Task: estimate the r²SCAN+U result for O₄TaTi (P2₁/c).
Answer: bulk modulus 226 GPa

Task: estimate the DFT (r2SCAN) result for CPt₂Y₆ (P2₁/c).
Answer: bulk modulus 66 GPa

Task: estimate the r²SCAN+D4 result for O₇P₄Se (P1̄).
Answer: bulk modulus 11 GPa

Q: What does r²SCAN+rVV10 give for Cu₂GeMg₂Sn (P4̄m2)?
A: The bulk modulus is 80 GPa.

Q: What does DFT (r2SCAN) give for Th2Zn17-type Al₂Fe₁₅Sm₂?
A: The bulk modulus is 120 GPa.

Task: estimate the rigid-ion Morse (force field) result for GeMgO₄Zn (Imma).
Answer: bulk modulus 173 GPa

Q: What does DFT (PBEsol) give for Ag₂LaSn₂Sr (P3̄m1)?
A: The bulk modulus is 51 GPa.

Task: estimate the DFT (r2SCAN) result for Ni3ZnN (P63/mmc).
Answer: bulk modulus 193 GPa

Task: estimate the r²SCAN+U result for CaVF6 (P-1).
Answer: bulk modulus 8 GPa

Q: What does PET-OMat-S (machine-learned potential) give for AlMn₂S₈Ti₃ (R3̄m)?
A: The bulk modulus is 73 GPa.

Task: estimate the r²SCAN+rVV10 result for HfTe (P4/nmm).
Answer: bulk modulus 54 GPa

Task: estimate the r²SCAN+U result for MnO₈Se₂Sr (R3̄).
Answer: bulk modulus 58 GPa

Q: What does r²SCAN+D4 give for TeZn (P4/nmm)?
A: The bulk modulus is 20 GPa.
Experiment gives TeZn (zincblende, F-43m) a bulk modulus of 51 GPa.

Q: What does hybrid DFT (HSE06) give for MoP₂Re (P6₃/mmc)?
A: The bulk modulus is 265 GPa.

Q: What does DFT (r2SCAN) give for Fe3Co (I4/mmm)?
A: The bulk modulus is 199 GPa.

Task: estimate the r²SCAN+rVV10 result for CuMg2AlTe4 (I-42m).
Answer: bulk modulus 47 GPa

Q: What does SevenNet-l3i5 (machine-learned potential) give for Co₂Lu₄NiZn (R3̄m)?
A: The bulk modulus is 97 GPa.

Q: What does DFT (r2SCAN) give for AlMg₂Rh₄Si (P4/mmm)?
A: The bulk modulus is 187 GPa.

Task: estimate the LAK result for alpha-C₂SiTi₃.
Answer: bulk modulus 196 GPa
In experiments on it, the bulk modulus is 190 GPa.

Task: estimate the r²SCAN+U result for BaMn₂O₈V₂ (R3̄).
Answer: bulk modulus 72 GPa

Task: estimate the DFT (r2SCAN) result for AlAu₂Sr₂ (C2/m).
Answer: bulk modulus 42 GPa

Q: What does DFT (r2SCAN) give for YbAu2In (Fm-3m)?
A: The bulk modulus is 85 GPa.

Task: estimate the r²SCAN+U result for Cu2AlO4 (P2/m).
Answer: bulk modulus 66 GPa

Task: estimate the PET-OMAD-S (machine-learned potential) result for Al₂InP₂Sb (P3m1).
Answer: bulk modulus 64 GPa

Task: estimate the r²SCAN+U result for Mn₅O₁₅Sr₆ (R32).
Answer: bulk modulus 111 GPa

Task: estimate the PBEsol, Reuss's bound at 300 K, on the crystal relaxed again in that result for CaPtO3 (Cmcm).
Answer: bulk modulus 155 GPa

Task: estimate the r²SCAN+rVV10 result for antifluorite Br₆K₂Pt.
Answer: bulk modulus 20 GPa
In experiments on it, the bulk modulus is 15.2 GPa (Brillouin scattering / ultrasonics).

Task: estimate the DFT (r2SCAN) result for Cd₂MgO₃ (C2/m).
Answer: bulk modulus 151 GPa

Q: What does PET-OMat-S (machine-learned potential) give for CoNiSc₂Zn₂ (Pmna)?
A: The bulk modulus is 111 GPa.

Task: estimate the DFT (r2SCAN) result for Hf₂PSe₂ (R3̄m).
Answer: bulk modulus 38 GPa

Q: What does rVV10 give for C₆HI₂N₃O₆ (C2)?
A: The bulk modulus is 18 GPa.

Task: estimate the DFT (r2SCAN) result for AgO₆RuTe (P3̄1c).
Answer: bulk modulus 85 GPa